Within r²SCAN+rVV10, monoclinic ordered TaTe$_{1.75}$S$_{0.25}$ (#6) (+1.5% biaxial strain in the (001) plane) is found to have an electronic density of states near the Fermi level (within about 0.4 eV) of 0.506 states/eV per atom.
cubic Pt$_7$Ni (#225) (no spin) was studied in hybrid DFT (HSE06), where its electronic density of states near the Fermi level (within about 0.4 eV) equals 1.257 states/eV per atom.
A neutral Pd-on-Te antisite in MgPd5Te (P4/mmm) (28-atom cell) was studied in DFT-PBEsol, where its electronic density of states near the Fermi level (within about 0.4 eV) equals 0.645 states/eV per atom.
Within hybrid DFT (HSE06), monoclinic SrMgZnAgSi$_2$ (#8) is found to have an electronic density of states near the Fermi level (within about 0.4 eV) of 0.280 states/eV per atom.
hexagonal URe$_2$ (+3% uniaxial strain along [0001], other dimensions held) was studied in DFT (r2SCAN), where its electronic density of states near the Fermi level (within about 0.4 eV) equals 1.699 states/eV per atom and its σ (uniaxial, tension positive) equals 9.136 GPa.
tetragonal ordered Mg$_{0.5}$Zn$_{0.5}$Pd (#123) (P4/mmm order with 67% unlike pairs) was studied in MS0 (remark: doubtful: the k-mesh, or the interpolation on it, may be too coarse), where its electronic density of states near the Fermi level (within about 0.4 eV) equals 0.247 states/eV per atom.
Within hybrid DFT (HSE06), neutral H at an interstitial site in tetragonal LaRuRhAs$_2$ (#119) (25-atom cell) is found to have an electronic density of states near the Fermi level (within about 0.4 eV) of 0.353 states/eV per atom.
Nb5S2 (I4/mmm) was studied in hybrid DFT (HSE06), where its electronic density of states near the Fermi level (within about 0.4 eV) equals 0.521 states/eV per atom.
Within r²SCAN+rVV10, monoclinic MoOI$_3$Cl (#8) is found to have an electronic density of states near the Fermi level (within about 0.4 eV) of 0.461 states/eV per atom.
Within r²SCAN+D3(BJ)-ATM+SOC, monoclinic Zr$_{13}$Re$_2$Te$_{12}$ (#8) (far pair) is found to have an electronic density of states near the Fermi level (within about 0.4 eV) of 0.549 states/eV per atom.
Within DFT-PBEsol, trigonal Sr$_3$Ag$_2$Zn$_2$Sb$_4$ (#164) (+6.75% shear strain between [1-100] and [0001]) is found to have an electronic density of states near the Fermi level (within about 0.4 eV) of 0.116 states/eV per atom, a strain-induced change in total energy of 5.968 meV/atom and a stress in shear of 1.154 GPa.
Within PBEsol+D3(BJ), a neutral Ga-on-Sn antisite in Ga6AlSn (P4/mmm) (32-atom cell) is found to have an electronic density of states near the Fermi level (within about 0.4 eV) of 0.481 states/eV per atom.
Within DFT-PBEsol, Al₂Pd₅U (No. 139) is found to have an electronic density of states near the Fermi level (within about 0.4 eV) of 0.991 states/eV per atom, a spin polarization near the Fermi level of 74.77 % and a highest spin magnetic moment among all atomic sites of 1.914 μ_B.
Within vdW-DF-C09, Ir replacing Hf in tetragonal Co$_2$HfSi$_2$ (#139) (1 in 5) is found to have an electronic density of states near the Fermi level (within about 0.4 eV) of 0.575 states/eV per atom.
Within hybrid DFT (HSE06), a neutral La-on-Fe antisite (7-fold site) in hexagonal LaFe$_3$Ge$_2$ (#194) (36-atom cell) is found to have an electronic density of states near the Fermi level (within about 0.4 eV) of 0.392 states/eV per atom, a spin polarization near the Fermi level of -13.68 % and a highest spin magnetic moment among all atomic sites of 3.049 μ_B.
Within r²SCAN+rVV10, trigonal NbW$_2$MoS$_8$ (#156) is found to have an electronic density of states near the Fermi level (within about 0.4 eV) of 0.195 states/eV per atom.
Within HISS, Au replacing Sc (8-fold site) in hexagonal Sc$_5$Ge$_3$ (#193) (1 in 20) is found to have an electronic density of states near the Fermi level (within about 0.4 eV) of 0.357 states/eV per atom.
Within DFT (r2SCAN), V substituting for Cr in Cr4AgZnS8 (F-43m) (25% V) is found to have an electronic density of states near the Fermi level (within about 0.4 eV) of 0.340 states/eV per atom, a spin polarization near the Fermi level of 84.44 %, a net spin magnetic moment per cell of 10 μ_B and a highest spin magnetic moment among all atomic sites of 2.814 μ_B.
Within DFT-PBEsol, Mn replacing Fe in rhombohedral Cr$_7$Fe (#166) (1 in 4) (remark: doubtful: the cells may be in different spin or electronic states, so their differences needn't come from the stated change) is found to have an electronic density of states near the Fermi level (within about 0.4 eV) of 0.944 states/eV per atom, a spin polarization near the Fermi level of 12.83 %, a net spin magnetic moment per cell of 4.968 μ_B and a highest spin magnetic moment among all atomic sites of 1.653 μ_B.
orthorhombic Zr$_6$FeCu$_5$ (#71) (on the lattice of Zr6FeCd5) was studied in DFT (r2SCAN), where its electronic density of states near the Fermi level (within about 0.4 eV) equals 0.830 states/eV per atom, its spin polarization near the Fermi level equals 12.68 % and its highest spin magnetic moment among all atomic sites equals 2.578 μ_B.
Ru substituting for Fe in ScFe4P2 (P42/mnm) (1 in 16) was studied in DFT (r2SCAN), where its electronic density of states near the Fermi level (within about 0.4 eV) equals 0.588 states/eV per atom, its spin polarization near the Fermi level equals -22.54 %, its net spin magnetic moment per cell equals 35.94 μ_B and its highest spin magnetic moment among all atomic sites equals 2.684 μ_B.
Within DFT (r2SCAN), orthorhombic HfZr$_2$VN$_2$ (#38) is found to have an electronic density of states near the Fermi level (within about 0.4 eV) of 0.541 states/eV per atom and a maximum phonon frequency at Γ (simulation cell) of 551.3 cm-1.
tetragonal HfNb$_2$O$_4$ (#141) (on the lattice of HfV2O4) was studied in DFT (r2SCAN), where its electronic density of states near the Fermi level (within about 0.4 eV) equals 0.264 states/eV per atom.
Within DFT-PBEsol, Ti replacing Nb (site 2 of 2) in trigonal Zr$_3$Nb$_2$MoN$_6$ (#156) (1 in 8) is found to have an electronic density of states near the Fermi level (within about 0.4 eV) of 0.404 states/eV per atom.
In experiments on TiCo2Sn (Fm-3m), the ordered moment is 1.03 μB (for Co, Moment per Co). full-Heusler TiCo$_2$Sn was studied in DFT (LDA), where its electronic density of states near the Fermi level (within about 0.4 eV) equals 0.809 states/eV per atom, its spin polarization near the Fermi level equals -14.43 % and its highest spin magnetic moment among all atomic sites equals 0.786 μ_B.
tetragonal Ag$_{12}$Sn$_2$BiAs (#139) was studied in optB88-vdW, where its electronic density of states near the Fermi level (within about 0.4 eV) equals 0.288 states/eV per atom.
The neutral Hf vacancy (site 4 of 4) in monoclinic Hf$_4$CN$_3$ (#12) (48-atom cell) was studied in hybrid DFT (HSE06), where its electronic density of states near the Fermi level (within about 0.4 eV) equals 0.195 states/eV per atom.
cubic TiMo$_{15}$ (#221) was studied in HISS+SOC (remark: doubtful), where its electronic density of states near the Fermi level (within about 0.4 eV) equals 0.365 states/eV per atom.
orthorhombic EuRuIrGe$_2$ (#22) was studied in DFT (r2SCAN), where its electronic density of states near the Fermi level (within about 0.4 eV) equals 1.171 states/eV per atom, its spin polarization near the Fermi level equals 67.67 %, its maximum phonon frequency at Γ (simulation cell) equals 272.5 cm-1 and its highest spin magnetic moment among all atomic sites equals 6.782 μ_B.
HfTe2 (P63mc) was studied in HSE06+D3(BJ) (remark: doubtful), where its electronic density of states near the Fermi level (within about 0.4 eV) equals 0.159 states/eV per atom.
Within DFT-PBEsol, monoclinic LuSc$_5$SiSe$_3$S$_2$ (#8) is found to have an electronic density of states near the Fermi level (within about 0.4 eV) of 0.430 states/eV per atom.
Within DFT (r2SCAN), a neutral Sn vacancy (site 2 of 2) in MgCd2Sn2Se5 (Cm) (30-atom cell) is found to have an electronic density of states near the Fermi level (within about 0.4 eV) of 0.226 states/eV per atom.